Values from experiment

- Sr (β (hcp), P63/mmc, 2 atoms per cell, high-temperature phase): cell volume V (experimental) 114.1 Å³
- K2MnV2O7 (P-421m, Z = 2, single crystal, single-crystal X-ray diffraction): cell volume V (experimental) 410.4 Å³
- Cr2N (hexagonal, P-31m, 9 atoms per cell): cell volume V (experimental) 89.59 Å³
- PH11C3NO3 (P21/c, Z = 4, 183 K, diffraction): cell volume V (experimental) 649.9 Å³
- CeMo6Se8 (rhombohedral, R-3, Z = 3, hexagonal axes): cell volume V (experimental) 934.4 Å³
- C (P63/mmc, 4 atoms per cell, diffraction): cell volume V (experimental) 35.29 Å³
- LiZn (Fd-3m, Z = 8, diffraction): cell volume V (experimental) 240.9 Å³
- YbOI (PbFCl type, P4/nmm, Z = 2, X-ray powder diffraction): cell volume V (experimental) 137.2 Å³
- CaAl2Si2H4O10 (Pnma, Z = 4, 155 K, diffraction): cell volume V (experimental) 672.1 Å³
- SrH18O10 (P4/ncc, 116 atoms per cell, 200 K, diffraction): cell volume V (experimental) 936.6 Å³
- Y2O3 (cubic, Ia-3, Z = 16): cell volume V (experimental) 1198 Å³
- ScRh (CsCl type, Pm-3m, Z = 1): cell volume V (experimental) 32.89 Å³